{"compound": "Ga7P2As2Sb3", "space_group": "Cm, No. 8", "system": "neutral Ga on the As site (site 1 of 2), 42-atom cell", "method": "r2SCAN meta-GGA", "theoretical electronic gap between occupied and empty levels [eV]": 0.000}
{"compound": "RbPaBr5", "space_group": "C2/c, No. 15", "method": "r2SCAN+rVV10 shifted to the HSE06 gap", "n(589 nm) at 19° from c": 1.76, "refractive index n along [010] at λ = 589 nm": 1.82, "index of refraction at 589 nm along a principal axis tilted 43° from a": 1.82}
{"compound": "Hf10Ga3Sb3", "space_group": "P-62m, No. 189", "method": "r2SCAN meta-GGA", "worst-axis ρ_0λ [×10⁻¹⁶ Ω m²]": 34.6}
{"compound": "amorphous Si64C36 at 2.368 g/cm³", "method": "r2SCAN+rVV10", "remark": "a learned potential made the glass; this method failed its lab check; its conductivities tend to be low", "AF thermal conductivity at 100 K [W m-1 K-1]": 0.383, "AF thermal conductivity at 150 K [W m-1 K-1]": 0.568, "AF thermal conductivity at 200 K [W m-1 K-1]": 0.689, "AF thermal conductivity at 250 K [W m-1 K-1]": 0.767, "AF thermal conductivity at 400 K [W m-1 K-1]": 0.882, "AF thermal conductivity at 500 K [W m-1 K-1]": 0.915}
{"compound": "WAlSe4", "space_group": "Cmmm, No. 65", "method": "DFT (PBEsol)", "volume [Å^3/atom]": 21.9}
{"compound": "GaAlSeS", "space_group": "P3m1, No. 156", "method": "HSE06 hybrid DFT", "electronic contribution to the dielectric constant": 5.79, "optical index n": 2.41, "Δn": 0.340, "optical reflectivity at photon energies below E_g": 0.170, "clamped-ion polarisability [Å³ per formula unit]": 13.6}
{"compound": "LaAgSb2", "space_group": "P4/nmm, No. 129", "method": "r2SCAN+rVV10", "partial DOS of La 5d states at E_F per eV and La atom": 0.12, "partial DOS of La 4f states at E_F per eV and La atom": 0.048, "partial DOS of Ag 4d states at E_F per eV and Ag atom": 0.031, "partial DOS of Sb 5s states at E_F per eV and Sb atom": 0.018, "partial DOS of Sb 5p states at E_F per eV and Sb atom": 0.20}
{"compound": "Pt2Al3", "space_group": "P-3m1, No. 164", "system": "-2.4% uniaxial strain along [0001]", "method": "PET-OMat-S (machine-learned potential)", "remark": "without LO-TO splitting", "highest Γ-point phonon frequency [1/cm]": 369}
{"compound": "C10H16Cu3N10Zn", "space_group": "P-1, No. 2", "method": "r2SCAN+rVV10", "magnetic moment [Bohr magnetons per atom]": 0.03}
{"compound": "magnesium dimolybdate", "space_group": "Pa-3, No. 205", "method": "r2SCAN+U", "density ρ [g/cc]": 3.05, "energy relative to competing phases [meV atom⁻¹]": 19}
{"compound": "B2 RhGa", "method": "PBEsol+DMFT", "highest long-lived on-site d-electron moment in the paramagnetic (PM) phase [μB]": 0.056, "instantaneous d-shell moment (maximum over sites) [μB]": 1.171, "mass enhancement m*/m": 1.084}
{"compound": "Sc3Zr3In", "space_group": "P63/m, No. 176", "method": "r2SCAN meta-GGA", "V_zz(Sc) [×10²¹ V/m²]": -2.28, "asymmetry parameter of the electric field gradient at Sc": 0.00, "absolute value of eQV_zz/h at the scandium nucleus [MHz]": 12.1, "highest ν_NQR(Sc) [MHz]": 2.60, "V_zz(Zr) [×10²¹ V/m²]": -3.41, "asymmetry parameter of the electric field gradient at Zr": 0.11}
{"compound": "TmAuIn", "space_group": "P-62m, No. 189", "method": "r2SCAN meta-GGA", "unscreened free-electron (Drude) plasma energy [eV]": 3.60, "minimum principal-axis bare plasma energy ħω_p,min [eV]": 1.84, "lowest volume plasmon energy E_p [eV]": 12.76, "Q_LSP (−ε′/ε″) at 633 nm": 0.09, "fraction of incident sunlight absorbed by an opaque specimen [%]": 42, "daylight transmittance of a 10 nm film [%]": 23}
{"compound": "MgNiGe2O6", "space_group": "R3, No. 146", "method": "r2SCAN+U", "elastic shear modulus [GPa]": 107, "Young modulus [GPa]": 273}
{"compound": "delafossite CuAlO2", "space_group": "R-3m", "system": "Cl on O's site, in the growth that favours it most", "method": "r2SCAN with HSE06 band edges", "defect formation energy at mid-gap [eV]": 4.68}
{"compound": "ZrPdAu4", "space_group": "C2/m", "method": "r2SCAN meta-GGA", "bulk modulus [GPa]": 164}
{"compound": "SrGaSnH", "space_group": "P3m1, No. 156", "method": "r2SCAN meta-GGA", "absolute value of eQV_zz/h at the hydrogen nucleus [MHz]": 0.030, "highest ν_NQR(H) [MHz]": 0.023}
{"compound": "CuPd3O4", "space_group": "Pnnm, No. 58", "system": "temperature: 300", "method": "Boltzmann equation in PET-MAD, on a structure that the potential relaxed and DFT didn't", "mean phonon thermal conductivity κ_ph at 300 K from the Peierls-Boltzmann equation with a learned interatomic potential [W m-1 K-1]": 35.08, "largest principal value of the lattice thermal conductivity tensor at 300 K (machine learning interatomic potential, phonon BTE) [W m-1 K-1]": 38.34, "MLIP-BTE phonon thermal conductivity at 300 K, minimised over all directions [W m-1 K-1]": 32.52, "κ_ph anisotropy ratio (max/min, 300 K, MLFF + BTE)": 1.18, "directionally averaged lattice thermal conductivity κ_L of the isotopically pure crystal at 300 K from the phonon BTE with an ML potential [W m-1 K-1]": 37.32, "avg. phonon linewidth/frequency (300 K, BTE, ML potential) [%]": 0.64}
{"compound": "diindium triselenide", "space_group": "C2/m, No. 12", "method": "r2SCAN+rVV10", "DOS effective mass m_d* of the conduction band [m0]": 1.2, "conduction band effective density of states N_c at 300 K [cm^-3]": 3.4e+19, "E_CB2 − E_CB1 [eV]": 1.23, "m_h* [m0]": 0.86, "hole density-of-states effective mass [m0]": 2.3, "valence band effective density of states N_v at 300 K [cm^-3]": 8.9e+19}
{"compound": "β-acetonitrile (MeCN)", "method": "HSE06+D3", "remark": "doubtful: two programs disagree under rVV10", "unit-cell edge length a [Å]": 6.001, "lab value": "a = 6.187, b = 5.282, c = 7.887 Å (206 K, diffraction, on the paper's own axes)"}
{"compound": "TlBa2(OH)7", "space_group": "C2/c, No. 15", "method": "r2SCAN meta-GGA", "electron Fröhlich coupling constant": 3.38, "polaron binding energy E_pol (electron) [meV]": 145, "electron polaron mass [m0]": 1.1, "averaged LO-phonon energy E_LO [meV]": 41}
{"compound": "Mg3SnSe4", "space_group": "I-42m, No. 121", "method": "PET-OMat-S (machine-learned potential)", "lowest optical phonon frequency at Γ (imaginary shown as negative) [1/cm]": 67.67}
{"compound": "Co4B6O13", "space_group": "I-43m, No. 217", "method": "r2SCAN+U and HSE06", "C11 [GPa]": 309, "C12 [GPa]": 142, "C44 [GPa]": 101}
{"compound": "Mg2Pt3Si2", "space_group": "R3m, No. 160", "method": "r2SCAN meta-GGA", "unscreened free-electron (Drude) plasma energy [eV]": 5.00, "minimum principal-axis bare plasma energy ħω_p,min [eV]": 4.50, "lowest volume plasmon energy E_p [eV]": 18.47, "Q_LSP (−ε′/ε″) at 633 nm": 0.43, "fraction of incident sunlight absorbed by an opaque specimen [%]": 40, "daylight transmittance of a 10 nm film [%]": 36}
{"compound": "YbHfP2", "space_group": "R-3m", "method": "r2SCAN meta-GGA", "reflectance at 450 nm [%]": 41, "reflectance at 550 nm [%]": 37, "reflectance at 633 nm [%]": 38, "reflectance at 650 nm [%]": 38}
{"compound": "AuSiF6", "space_group": "P-1", "method": "r2SCAN meta-GGA", "critical temperature for antiferromagnetic order [K]": 1.9, "T_MF [K]": 3.5, "paramagnetic Curie–Weiss temperature [K]": -1.4, "bandwidth of spin-wave excitations [meV]": 2.4, "speed of the fastest magnons [km/s]": 0.97, "slowest magnon speed [km/s]": 0.24}
{"compound": "Sc2Ru3Sn", "space_group": "Cmmm", "method": "HSE12s", "theoretical E_g [eV]": 0.00}
{"compound": "CsOH·2H2O", "space_group": "Pca21, No. 29", "system": "self-trapped hole (STH)", "method": "r2SCAN meta-GGA", "energy gain of the trapped state over the delocalized state [eV]": 1.66, "energy level above the valence band maximum [eV]": 3.98, "lattice deformation energy [eV]": 2.32}
{"compound": "BiZn2O2(PO4)", "space_group": "Pnma, No. 62", "system": "at 300 K", "method": "r2SCAN meta-GGA", "phonon frequency below which 50% of the heat is carried [1/cm]": 49, "phonon frequency below which 90% of the heat is carried [1/cm]": 243}
{"compound": "In5As3SO2", "space_group": "Pmm2, No. 25", "system": "-1.6% uniaxial strain along [100]", "method": "DFT (PBEsol)", "lowest optical phonon frequency at Γ (imaginary shown as negative) [1/cm]": -32.54}
{"compound": "Sr2NiIrO6", "space_group": "Fm-3m", "method": "r2SCAN+U", "E(VB) − E(VB−1) in the spin channel of the valence-band maximum [eV]": 0.00}
{"compound": "LaScO3/LaAlxSc1−xO3 (x = 0.25) heterostructure, strained to LaAl0.25Sc0.75O3 (001)", "method": "a dielectric-dependent hybrid+SOC", "valence band offset E_v(first layer) − E_v(second layer) [eV]": -0.019, "theoretical energy gap of the first layer [eV]": 6.201, "theoretical energy gap of the second layer [eV]": 6.285}